rock-salt AgCl (space group Fm-3m) by r2SCAN meta-GGA -> density 5.58 g/cm³, energy above competing phases -51 meV/atom, cohesive energy 2.73 eV/atom; vs measured: density = 5.56 g/cm³ (face centered cubic), cohesive energy = 545 kJ/mol (heats of formation)
ZrBe2As (space group P4/nmm) by r2SCAN meta-GGA -> net moment 0.00 μB/atom
YP (space group Fm-3m) by MS2 -> volume 22.8 Å³/atom; vs measured: volume = 22.57 Å³/atom (diffraction)
Mg₂OsH₄ (magnesium osmium hydride) (space group Cmcm) by r²SCAN+rVV10 -> volume 10.0 Å³/atom
hexagonal close-packed osmium by DFT (PBE) -> lowest optical phonon at the zone centre (negative if imaginary) 165.8 cm⁻¹
mixed-valence perovskite CsAuCl₃ by r2SCAN meta-GGA -> electronic permittivity 9.71
Ba2TiReO6 (space group R-3m) by r²SCAN+U -> density 7.74 g/cm³
Hf₂GeSi₃N₈ (space group Pm) by DFT (PBE) -> calculated band gap 2.26 eV
CuHgAlSe₃ (copper mercury aluminum selenide) (space group Cm) by HSE06 hybrid DFT -> calculated band gap 0.91 eV
B3 aluminum phosphide by r²SCAN+D4 -> mean electron mass 0.32 m_e
ZrSnS3Se (space group P3m1) by PBE+D3(BJ) -> calculated smallest direct gap 1.089 eV
CdCl₂ (cadmium chloride), 2D form, bilayer, parallel stacking, Cl over Cl by r2SCAN meta-GGA -> calculated smallest direct gap 4.498 eV
Re₂Se₃S (space group P-1) by r²SCAN with spin-orbit coupling -> band gap with spin-orbit coupling in r2SCAN 1.19 eV
In₂Te₂BrCl (space group Pm) by r2SCAN meta-GGA -> electronic permittivity 5.58
AgBi₂MgO₆ (silver bismuth magnesium oxide) (space group R3) by r2SCAN meta-GGA -> energy of formation -1.18 eV/atom
LiNb₃O₈ (lithium triniobate) (space group P2₁/c) by HSE06 hybrid DFT -> electronic permittivity 4.73, lowest optical vibration at Γ 62 cm⁻¹, highest vibration at Γ, with the longitudinal shift 936 cm⁻¹
Cu₂B₆S₃ (space group I4₁22) by r²SCANh -> volume 12.5 Å³/atom
Mg₃Cu₃Bi₄ intermetallic (space group P-43m) by DFT (PBE) -> density of states within about 0.2 eV of the Fermi level 0.443 states/eV per atom
In₂Ga₃AlAsP₅ (space group Cm) by MACE-MPA-0 (machine-learned potential) -> bulk modulus 75 GPa
Hf₂Au intermetallic (space group I4/mmm) by PET-OMAD-S (machine-learned potential) -> shear modulus (Hill average) 42.28 GPa, Young's modulus (Hill average) 114.5 GPa, elastic constant C11 179.7 GPa, elastic constant C12 79.42 GPa, elastic constant C13 127.8 GPa, elastic constant C33 157.9 GPa
Mn2SnS4 (space group Cmmm) by r2SCAN meta-GGA -> volume 20.1 Å³/atom
WS2 with 5% MoS2, doped with 10^20.6 cm⁻³ Nb, grown at 900 °C with anion share 0.7 by VASP (PBEsol with hybrid band edges) (remark: in holes, at the solubility limit) -> log10 of the doping limit per cm³ 19.76
Ni3MnO6 (space group R3) by PBEsol, harmonic -> lowest optical phonon at Γ (negative if imaginary) by PBEsol 188 cm⁻¹, highest phonon at Γ without the LO shift by PBEsol 616 cm⁻¹, lowest phonon among the waves that double the cell (negative if imaginary) by PBEsol 139 cm⁻¹, most imaginary phonon (negative, or 0 if there is none) by PBEsol 0 cm⁻¹, top of the phonon spectrum by PBEsol 619 cm⁻¹, mean phonon frequency by PBEsol 392 cm⁻¹
ZnSiN₂ (zinc silicon nitride) (space group P3m1), under biaxial strain of -2% in the (0001) plane by PBEsol on HSE06 bands + SOC -> electron mobility at 300 K (mean over directions) 459.8 cm²/(V s), electron mobility at 300 K (in the strained plane, on average) 457.4 cm²/(V s), electron mobility at 300 K (normal to the strained plane) 464.7 cm²/(V s), hole mobility at 300 K (mean over directions) 28.21 cm²/(V s), hole mobility at 300 K (in the strained plane, on average) 37.06 cm²/(V s), hole mobility at 300 K (normal to the strained plane) 10.51 cm²/(V s)